hexagonal Ce2 K1 N3 (space group #194) by DFT (r2SCAN) → r2SCAN band gap without spin-orbit coupling 1.39 eV
monoclinic Ba3 In3 Rh1 (space group #12) by DFT (r2SCAN) → formation energy per atom -0.5 eV/atom
orthorhombic Ga2 Sr1 Te4 (space group #66), mobile holes (h⁺) by HSE06 + SOC → (PF/τ)_max (300 K) 5.3 ×10¹⁰ W/(m K² s), (PF/τ)_max (600 K) 16 ×10¹⁰ W/(m K² s), (PF/τ)_max (900 K) 29 ×10¹⁰ W/(m K² s)
monoclinic Br6 I1 Np1 (space group #12) by hybrid DFT (HSE06) → calculated E_gap 1.7 eV
hexagonal B1 La1 Pt4 (space group #191), interstitial H by DFT (r2SCAN) → E_b of one added H atom -0.22 eV, volume change on inserting one H atom 3.5 Å3, change in total magnetization of the cell upon insertion of one H atom 0.00 μ_B
tetragonal Mg2 O4 Sn1 (space group #91) by a hybrid's calculation of manganese's light (HSE06 ΔSCF on r2SCAN+U's structure, scaled to measurement) → Mn²⁺ emission energy 2.41 eV
alpha-SnSe (space group Pnma), interstitial Se by r2SCAN+rVV10 with HSE06 band edges (remark: further charges may be stable) → (-2/0) transition level above the valence band 0.84 eV, (-2/0) transition level below the conduction band 0.21 eV
monoclinic C3 Co3 Nb2 V4 (space group #15) by DFT (r2SCAN) → worst-axis resistivity scaling figure of merit ρ_0 × λ 25.9 ×10⁻¹⁶ Ω m², transport spin polarization P_t 1 %
rhombohedral O6 Pu1 Rb6 (space group #148) by r2SCAN shifted to the HSE06 gap → ordinary-ray index of refraction at a wavelength of 589 nm 1.84, refractive index for 589 nm light polarised parallel to the c-axis 1.81
wolframite-type MgWO4 (space group P2/c), Se substituting for O (next to 1 W), 1 in 16 by DFT (r2SCAN) → substitution energy E_sub 5.5 eV
monoclinic O3 Pb1 V1 (space group #11), opposite spins on successive (010) layers by TM → maximum spin magnetic moment on a single atom 0.927 μ_B
orthorhombic Co1 Mn1 O4 (space group #26) by r2SCAN+U+rVV10 and HSE06 → maximum e_33 over all directions 0.07 C/m2, effective d_33 along the optimum direction 2.6 pC/N, maximum shear piezoelectric response d_shear 7.1 pC/N, hydrostatic d coefficient magnitude 0.4 pC/N, maximum longitudinal piezoelectric voltage coefficient 24.7 mV m/N, maximum k_t² 0.0 %
triclinic Cr3 Nb2 O16 Ti3 (space group #1) by r2SCAN+U → stiffness matrix element C44 42.6 GPa, stiffness matrix element C55 43.0 GPa, stiffness matrix element C66 84.4 GPa, stiffness matrix element C14 -1.9 GPa, stiffness matrix element C15 -0.2 GPa, stiffness matrix element C16 -6.4 GPa
Rb2In2B2P4O16(OH)2 (space group P-1) by DFT (r2SCAN) → K_0 63 GPa
cubic Ni1 Sn2 (space group #225) by HISS → lowest optical phonon frequency at Γ (imaginary shown as negative) 151.5 cm^-1
orthorhombic B2 Ni1 Re1 Ta1 (110) (space group #44), spin-paired calculation by DFT-PBEsol → surface energy σ 3.4 J/m2
trigonal Ag1 F6 Ru1 (space group #163) by r2SCAN shifted to the HSE06 gap → calculated energy difference ΔE (absorption onset minus band gap) 0.01 eV, photon energy hν at the 10 per micron onset of direct absorption 2.10 eV, absorption coefficient at 589 nm from direct transitions 11 per μm, ideal solar cell efficiency for a 0.5 μm thick absorber with direct absorption only 17.9 %
rhombohedral N4 Sc3 Zr2 (space group #166) by DFT (r2SCAN) → n(Sc 3d) per atom summed over filled states 1.6, band center ε_3d − E_F of occupied Sc states -2.86 eV, n(Zr 4d) per atom summed over filled states 2.4, band center ε_4d − E_F of occupied Zr states -3.98 eV, n(N 2p) per atom summed over filled states 4.2, band center ε_2p − E_F of occupied N states -4.66 eV
L21 Fe2CrSi (100), terminated by 2 Fe, with CrSi beneath, from the bulk band edges by DFT (r2SCAN) → surface electron affinity (EA) 4.1 eV
orthorhombic Ge1 Mg2 N4 Sn1 (space group #31), C-for-N substitution, Wyckoff position 4b (0.23, 0.82, 0.11), chemical potentials fixed by the host's decomposition products by r2SCAN with HSE06 band edges (remark: further charges may be stable) → formation energy in the +3 charge state with the Fermi level at the valence band maximum 3.55 eV, formation energy in the +2 charge state with the Fermi level at the valence band maximum 3.78 eV, formation energy in the +1 charge state with the Fermi level at the valence band maximum 4.03 eV, formation energy in the 0 charge state with the Fermi level at the valence band maximum 4.21 eV, formation energy in the -1 charge state with the Fermi level at the valence band maximum 6.06 eV
Hf2Ti3Ge4 (space group P21/c), (010) surface, 3.4 Å film by DFT (r2SCAN) → mean density of states in a window of roughly ±0.2 eV centred on E_F 0.775 states/eV per atom
monoclinic N2 S3 Y4 (space group #12) by DFT (r2SCAN) → average volume of yttrium atoms by Bader partitioning 14.6 Å3, average volume of nitrogen atoms by Bader partitioning 19.4 Å3, average volume of sulfur atoms by Bader partitioning 31.3 Å3
orthorhombic F3 Mn2 O1 (space group #63) by r2SCAN+U shifted to the HSE06 gap → refractive index n_a at 589 nm 3.45, index of refraction for b-polarized light (589 nm) 4.26, refractive index for 589 nm light polarised parallel to the c-axis 5.11
orthorhombic Ba3 Sn4 Zn4 (space group #71) by DFT (r2SCAN) → mean imaginary dielectric constant ε₂ due to interband transitions at wavelengths of 800 to 2500 nm 17
half-Heusler HfPdSn by HSE06, corrected for spin-orbit coupling → calculated E_gap 0.6 eV
monoclinic S1 Se11 (space group #5) by hybrid DFT (HSE06) → calculated E_gap 1.7 eV
CuInBrI3 (space group P1), Te substituting for I (site 3 of 3), 1 in 15 by hybrid DFT (HSE06) → calculated largest energy gap near the Fermi level 1.361 eV, calculated energy separation between the highest filled and lowest empty states 1.266 eV, total magnetic moment per cell 1 μ_B, maximum spin magnetic moment on a single atom 0.381 μ_B
orthorhombic La2 Pt1 Zn5 (space group #63) by DFT (r2SCAN) → lanthanum 5d density of states at the Fermi energy per eV per lanthanum atom 0.99, lanthanum 4f density of states at the Fermi energy per eV per lanthanum atom 0.12, platinum 5d density of states at the Fermi energy per eV per platinum atom 0.14, zinc 3d density of states at the Fermi energy per eV per zinc atom 0.008
Li3Y3ZrO8 (space group C222) by DFT (r2SCAN) → effective electron mass in the c direction 0.62 m0, m_e*[100] 0.69 m0, effective mass of electrons along the crystallographic b axis 1.9 m0
SrGeO3(11-1) covered by RbYS2(11-20) by r2SCAN+rVV10 → interfacial work of separation 0.78 J/m2, closest atomic contact across the interface 2.18 Å, interface dipole barrier -0.49 eV
tetragonal Hf1 Ir3 Y2 (100) (space group #123), terminated by a half-occupied layer of Ir, with Y2Hf beneath by DFT (r2SCAN) → E_vac − E_F 3.8 eV
monoclinic H5 K3 O14 P4 (space group #15) by DFT (r2SCAN) → bulk/shear modulus ratio 1.61, longitudinal elastic wave velocity (v_l) 4.30 km s⁻¹, shear-wave speed c_s 2.50 km s⁻¹, mean acoustic wave velocity 2.78 km s⁻¹, Debye temperature T_D 356 K, lower limit of lattice thermal conductivity 0.96 W/(m·K)